1. Ni3O4 in Cmmm: r2SCAN+U (remark: without LO-TO splitting) top optical phonon 638 cm-1
2. Ta3HfW2 in P4/mmm: PET-OMat-S (machine-learned potential) (remark: without LO-TO splitting) top optical phonon 170 cm-1
3. Sr2Co(SeO3)3 in P-1: r2SCAN+U (remark: without LO-TO splitting) top optical phonon 840 cm-1
4. TiNbCr4 in F-43m: r2SCAN (remark: without LO-TO splitting) top optical phonon 416 cm-1
5. CS2 in P4_2/mnm: rVV10 (remark: without LO-TO splitting) top optical phonon 1478 cm-1; vs lab value: CS2 (Cmce): highest zone-centre phonon = 1530 cm⁻¹ (ATR infrared)
6. Ca6SnS8 in Fm-3m: r2SCAN (remark: without LO-TO splitting) top optical phonon 286 cm-1
7. Sn2Nb2O7 in C2/m: r2SCAN (remark: without LO-TO splitting) top optical phonon 832 cm-1
8. VMo3Se8 in P-6m2: r2SCAN+rVV10 (remark: without LO-TO splitting) top optical phonon 360 cm-1
9. Ti3Pt in Pm-3n, +4.5% shear strain between [001] and [110]: PBEsol (remark: without LO-TO splitting) top optical phonon 314 cm-1
10. Zr3Ga in P63/mmc: PBEsol (remark: without LO-TO splitting) top optical phonon 227 cm-1
11. Ca3LaP2N in Immm: r2SCAN (remark: has imaginary modes; without LO-TO splitting) top optical phonon 390 cm-1
12. LaY4Au5 in P4/mmm: PET-OMat-S (machine-learned potential) (remark: without LO-TO splitting) top optical phonon 158 cm-1
13. ordered YP0.75Sb0.25 in Cmmm: PET-OMat-S (machine-learned potential) (remark: without LO-TO splitting) top optical phonon 287 cm-1
14. CaZrBi2 in R-3m, +1.2% [1-100] uniaxial strain: PET-OMat-S (machine-learned potential) (remark: without LO-TO splitting) top optical phonon 172 cm-1
15. Mg2Zn2STe3 in Cm: r2SCAN (remark: without LO-TO splitting) top optical phonon 342 cm-1
16. RbPrSe2 in R-3m: r2SCAN+rVV10 (remark: without LO-TO splitting) top optical phonon 171 cm-1
17. half-Heusler NbIrSn: r2SCAN (remark: without LO-TO splitting) top optical phonon 195 cm-1
18. Sr2LaIrO6 in P2_1/c: r2SCAN (remark: has imaginary modes; without LO-TO splitting) top optical phonon 721 cm-1
19. Ga2AlAs3 in I-4m2, +2.4% biaxial strain in the (001) plane, other dimensions held: GFN1-xTB (tight binding) (remark: without LO-TO splitting) top optical phonon 309 cm-1
20. C6H11NSe5 in P1: rVV10 (remark: without LO-TO splitting) top optical phonon 3043 cm-1
21. Ag2TeI4 in I4/m: PBEsol (remark: without LO-TO splitting) top optical phonon 145 cm-1
22. BeCd2Te3 in P3m1: r2SCAN (remark: without LO-TO splitting) top optical phonon 459 cm-1
23. Rh2PtCuAl4 in R-3m: PBEsol (remark: without LO-TO splitting) top optical phonon 328 cm-1
24. CO2 in Pnma: PET-MAD-S 1.6+D3(BJ) (machine-learned potential) (remark: without LO-TO splitting) top optical phonon 2327 cm-1; vs lab value: CO2 (alpha-CO2 (cubic), Pa-3): highest zone-centre phonon = 2344 cm⁻¹ (film, 65 K, infrared transmission spectroscopy)